DFT results

cubic AlCuI$_4$ (space group P-43m) was studied in r2SCAN+rVV10, where its heat of formation equals -0.4 eV atom⁻¹. Within r2SCAN+rVV10, orthorhombic CdLiSb (space group Pnma) is found to have a total magnetic moment per atom of 0.0 μB/atom. Within rev-vdW-DF2, an ultrathin sheet of orthorhombic lead selenide (PbSe) (space group Cmcm) (layer count 1) is found to have a cleaving energy of 0.4 J m⁻². Within r2SCAN, palladium (Pd) is found to have an electron-phonon coupling constant λ of 0.390 and a 300 K electron mean free path of 7.881 nm. Within r2SCAN+U, orthorhombic MnGeF$_8$ (space group Imm2) is found to have a heat of formation of -2.5 eV atom⁻¹. Within PET-OMat-S (machine-learned potential), tetragonal NbTi$_3$N$_4$ (space group P4/mmm) is found to have a bulk modulus B of 274 GPa. α-lithium ditellurite was studied in r2SCAN+rVV10, where its frequency of the highest optical mode at q = 0 neglecting LO–TO splitting equals 787 cm-1, its position of the strongest Raman peak between 120 and 400 cm⁻¹ equals 335 cm-1, its absolute Raman efficiency of the dominant line in the 120–400 cm⁻¹ window equals 101.7 10⁻⁹ per cm and steradian, its total Raman dS/dΩ (non-LO modes, 120–400 cm⁻¹) equals 454.9 10⁻⁹ per cm and steradian and its area of the most intense Raman band in the 120–400 cm⁻¹ range as a percentage of the full-spectrum area equals 8 %. Within MS2, tetragonal Zn$_2$MgO$_3$ (space group I4/mmm) (uniaxial [001] strain of -0.75%) is found to have a CBM effective mass of 0.23 m_0. tetragonal RuMgSb (space group P4/nmm) was studied in a learned potential, quasi-harmonic to first order, on a structure that the potential relaxed and DFT didn't, where its MLIP-predicted c-axis CTE at 300 K equals 14.8 10⁻⁶/K. rhombohedral vanadium phosphorus triselenide (VPSe$_3$) (space group R-3) was studied in r2SCAN linear response, where its linear-response magnon bandwidth W equals 124 meV, its paramagnetic Curie temperature θ$_p$ from linear-response theory equals -585 K, its magnon velocity v$_m$ calculated by the linear-response method equals 47.6 km s⁻¹ and its mean-field Néel temperature T_N from linear-response theory equals 635 K. Within r2SCAN, hexagonal Ni$_4$MnSc (space group P6$_3$mc) is found to have a total magnetic moment per atom of 1.0 μB/atom. hexagonal Cr$_3$GdSi$_2$ (space group P6/mmm) was studied in r2SCAN, where its total magnetic moment per atom equals 0.0 μB/atom. tetragonal Tc$_4$Mo$_4$Zr (space group I4/mmm) was studied in r2SCAN, where its heat of formation equals 0.0 eV atom⁻¹. rhombohedral LiSbS$_2$ (space group R-3m) (uniaxial [11-20] strain of +2%) was studied in PBE+D2, where its computed band gap equals 0.9 eV. tetragonal lanthanum diiodide (LaI$_2$) (space group I4/mmm) was studied in r2SCAN+rVV10, where its D$_{calc}$ equals 6.01 g/cm³, its energy relative to competing phases equals 9 meV/atom, its cohesive energy equals 4.02 eV atom⁻¹ and its electronic density of states at the Fermi level N(E$_F$) equals 0.38 per eV per atom. Within HSE06, B3As2Bi (space group P3m1) (on the lattice of B3As2Sb) is found to have a computed band gap of 0.7 eV. Ga2YN3 (space group I-4m2) was studied in PET-OMAD-S (machine-learned potential), where its lowest ω$_{opt}$(Γ) (< 0 if imaginary) equals 120.0 cm-1. Within r2SCAN+rVV10, spinel Sc$_2$MnS$_4$ is found to have a total magnetic moment per atom of 0.0 μB/atom. Within PET-OMat-S (machine-learned potential), tetragonal RuTaN (space group P4/nmm) is found to have a V/N of 12 Å³ per atom. orthorhombic potassium hydroxide (KOH) (space group Cmc2$_1$) was studied in r2SCAN, where its dielectric factor 1/ε$_∞$ − 1/ε_0 in the Fröhlich cooling rate equals 0.2932. gallium arsenide (GaAs) ((001) biaxial strain, ε$_∥$ = -3%, ε$_⊥$ = 0) was studied in r2SCAN+D3(BJ), where its computed smallest valence-to-conduction band gap at the same k-point equals 1.524 eV. When unstrained GaAs (zincblende, F-43m) is measured, the band gap is 1.42 eV (297 K, earlier measurement quoted from literature). Within r2SCAN, tetragonal InAgPt$_2$ (space group I4/mmm) is found to have a heat of formation of -0.4 eV atom⁻¹. ZrSi2N4 (space group R3m) (+3.6% biaxial strain in the (0001) plane) was studied in GFN1-xTB (tight binding), where its computed band gap equals 1.1 eV. hexagonal niobium nitride (NbN) (space group P6$_3$/mmc) (constrained to the HfN lattice) was studied in PBEsol, where its electronic density of states near the Fermi level (within about 0.2 eV) equals 0.310 states/eV per atom. Within DD-r2SCANH with spin-orbit coupling, LaClF2 (space group Cmcm) is found to have an offset of the lowest direct gap above the band gap computed with DD-r²SCANH of 0.08 eV. cubic InSc$_3$C (space group Pm-3m) (constrained to the Ti$_3$InC lattice) was studied in LDA, where its bulk modulus B equals 234 GPa. Within r2SCANh, rhombohedral CrNdOS (space group R-3m) (remark: 4f moments left out) is found to have a highest magnetic moment on any atom of 3.69 μB, a net magnetization of 0.00 T and a magnetic energy difference ΔE = E$_{other}$ − E$_{FM}$ (lowest-energy other order) of -387 meV per magnetic atom. Within PBE, orthorhombic Cu$_4$Pt (space group Immm) is found to have an electronic density of states near the Fermi level (within about 0.2 eV) of 0.350 states/eV per atom. Within r2SCAN, averaged at 300 K, monoclinic Cr$_5$CsSe$_8$ (space group C2/m) is found to have a ⟨m$_h$*⟩ of 1.56 m_0. rhombohedral GeAs$_2$Te$_4$ (space group R-3m) was studied in HSE06, where its computed direct band gap equals 0.68 eV. Within PET-OMat-S (machine-learned potential), trigonal MoTiTaP$_3$ (space group P3m1) is found to have a lowest ω$_{opt}$(Γ) (< 0 if imaginary) of 132.4 cm-1. Within r2SCAN+rVV10, tetragonal NiMnTiSb (space group P4/nmm) (remark: the magnetic order is undecided) is found to have a total magnetic moment per atom of 0.5 μB/atom.